Calculations on Na3GeSe3 [P21/c] with r2SCAN with spin–orbit coupling yield a spin splitting of the valence band of 0.00 meV, a k-linear spin-splitting coefficient of the valence band of 0.00 eV Å, a SOC-induced conduction-band spin splitting of 0.00 meV and a spin-splitting coefficient α_CB of 0.00 eV Å. Calculations on LaRhPb3 [I4mm] with HSE06 yield a theoretical band gap of 0.00 eV. With PET-OMAD-S (machine-learned potential), we obtain for Ge3Sn3S2Se4 [P-3m1] a V/N of 22.8 Å³/atom. Calculations on MgP2 [P43212] (at 300 kelvin) with r2SCAN yield a Λ_median of heat-carrying phonons of 130 nm, a median v_g of heat-carrying phonons of 3.1 km s⁻¹ and a median relaxation time of heat-carrying phonons of 36 ps. Calculations on CsRbHgTe [P4/nmm] with PBEsol yield a ΔE vs. F-43m order of -9.259 meV per atom. With r2SCAN+rVV10, we obtain for BaCaMnS3 [Cmcm] a theoretical band gap of 1.86 eV. With r2SCAN+rVV10, we obtain for Rb2IrBr2Cl4 [I4/mmm] an unsigned quadrupole coupling constant (QCC) of Br of 310 MHz, a highest Br NQR frequency of 155 MHz, a chlorine electric field gradient (V_zz) of 20.4 ×10²¹ V/m², an EFG asymmetry parameter η at the Cl site of 0.12, an unsigned quadrupole coupling constant (QCC) of Cl of 40.2 MHz and a highest Cl NQR frequency of 20.2 MHz. Calculations on Sr2GaPaO6 [P21/c] with r2SCAN yield a band gap E_g neglecting spin-orbit coupling (r2SCAN) of 3.62 eV. With HSE06, we obtain for a Sn–Si defect pair (SnC–SiC) in cubic diamond (carbon) (remark: Si_C–Sn_C(-2) may not be converged) a pairing energy ((Si_C-Sn_C)^2- formed from Si_C^0 + Sn_C^0 + 2 e⁻, positive means attraction) of -1.96 eV. With r2SCAN+rVV10, we obtain for CoSnSe3 [P21/m] a spectral reflectance R(λ) at 450 nm of 42 %, a spectral reflectance R(λ) at 550 nm of 49 %, a spectral reflectance R(λ) at 633 nm of 48 % and a spectral reflectance R(λ) at 650 nm of 48 %. With r2SCAN, we obtain for Ti6PtAs2 [P-62m] a bare plasma frequency ω_pl of 3.14 eV, a Fermi velocity v_F (rms) of 2.88 ×10⁵ m/s, a ρ·λ of 15.1 ×10⁻¹⁶ Ω m², a ħω_p,min of 2.08 eV, a plasma frequency along the direction where it is highest of 4.57 eV and a figure of merit ρλ along the optimal transport axis of 7.30 ×10⁻¹⁶ Ω m². With rVV10, we obtain for BAl3N2As2 [Cm] a theoretical band gap of 0.00 eV. Calculations on Ca2RhIr2 [Immm] with r2SCAN yield a V/N of 20.6 Å³/atom. Calculations on Fm-3m LaSb(100) on P42/mnm ZnSb2O6(100) with r2SCAN+rVV10 (remark: this method failed a lab check: work of separation) yield a separation work of 1.94 J m-2. With HSE06, we obtain for I on the Te site (ITe) in InGeTe3 [R-3] a charge-state transition level (0/1+) referenced to the VBM of 1.15 eV and a donor ionization energy (0/1+) of 0.00 eV. Calculations on MgGaCrO4 [P4122] with r2SCAN+U yield a m_h* (ab plane) of 23 m_e and a m_h* along c of 27 m_e. Calculations on Sc3TiN4 [R-3m] with r2SCAN+rVV10 yield a V/N of 10.7 Å³/atom. Calculations on K2NaCeCl6 [P21/c] with r2SCAN+U yield a distance between the nearest cerium and chlorine atoms of 2.76 angstrom, a distance between the nearest sodium and chlorine atoms of 2.79 angstrom and a distance between the nearest potassium and chlorine atoms of 3.14 angstrom. Calculations on Ni5Pt3Sn8 [C2/m] with r2SCAN yield an E_f of -0.37 eV/atom. Calculations on amorphous Si19.8Y14.4B1.8O64 with r2SCAN+rVV10 (remark: a learned potential made the glass) yield a Cahill minimum lattice thermal conductivity at 300 K of 1.0 W/(m K), a glass-limit thermal conductivity from Cahill's formula for T ≫ Θ_D of 1.1 W/(m K), a v_L of 5.54 km s⁻¹ and a transverse sound speed c_T of 3.05 km s⁻¹. Calculations on BaZnCr2O8 [R-3] with r2SCAN shifted to the HSE06 gap yield a photon energy hν at the 1 per micron onset of direct absorption of 4.15 eV, a theoretical absorption onset energy minus bandgap of 0.04 eV, a photon energy hν at the 10 per micron onset of direct absorption of 4.15 eV, a direct-transition absorption coefficient α(589 nm) of 0.00 per μm and a η_max of an ideal 0.5 μm thick solar cell (direct transitions only) of 0.0 %. In the lab, MoF3 (Pm-3m) shows a volume of 14.81 Å³/atom (diffraction). With r2SCAN+U, we obtain for MoF3 [R32] a V/N of 14.7 Å³/atom. With r2SCAN, we obtain for Pd9Cu2Te [P4/mmm] a μ_0M_s of 0.044 T and a DOS spin polarization at E_F of -5 %. With r2SCAN+U and HSE06, we obtain for FeAlTiO5 [Cmc21] (remark: signs depend on the cell's orientation) an e15 component of the piezoelectric stress tensor of -0.06 C/m², an e24 component of the piezoelectric stress tensor of 0.27 C/m², an e31 component of the piezoelectric stress tensor of 0.20 C/m², an e32 component of the piezoelectric stress tensor of -0.20 C/m² and an e33 component of the piezoelectric stress tensor of 0.05 C/m². With r2SCAN+rVV10, we obtain for Sr2YN2 [R-3m] an E_f of -1.19 eV/atom. Calculations on an α-FeSi2/CdTe(001) Schottky contact with r2SCAN with HSE06 band edges (remark: this method failed a lab check: a barrier's change between two contacts on one III–V crystal; this method failed a lab check: a barrier's change between two nitrides or other such compounds on Si or Ge) yield an electron Schottky barrier of 0.539 eV and a hole Schottky barrier of 0.704 eV. Calculations on La3Al2RhO9 [P-3m1] with r2SCAN yield a 4d-projected electron count per Rh site in the occupied bands of 7.2, an occupied Rh 4d band center relative to the valence band maximum of -2.68 eV, a 2p-projected electron count per O site in the occupied bands of 5.0 and an occupied O 2p band center relative to the valence band maximum of -3.76 eV. Calculations on Pd4InAl3 [R3] with r2SCAN yield an unsigned quadrupole coupling constant (QCC) of Al of 7.06 MHz and a highest Al NQR frequency of 2.09 MHz. With r2SCAN+U, we obtain for NiMn2O6 [P-31m] an α_s (opaque sample) of 71 %, a luminous transmittance T_lum for a 10 nm thin film of 73 %, a spectral extent of optical hyperbolicity of 0.00 eV and an avg. Im ε_inter for λ from 800 to 2500 nm of 10. With r2SCAN, we obtain for Ga2AlP2As [Imm2] an E_f of -0.56 eV/atom. With rVV10, we obtain for C10H10AuN2Se8 [P-1] a V/N of 14.8 Å³/atom. Experimentally, Lu2ZnS4 (Pnma) has a band gap of 3.7 eV (olivine type). With HSE06, we obtain for Lu2ZnS4 [Pnma] a theoretical smallest direct band-gap energy E_g,dir of 3.39 eV, a theoretical E_gap with SO coupling of 3.34 eV, a D_calc of 5.60 g cm⁻³ and a decomposition energy ΔE_d (compound minus competing phases) of 11 meV per atom.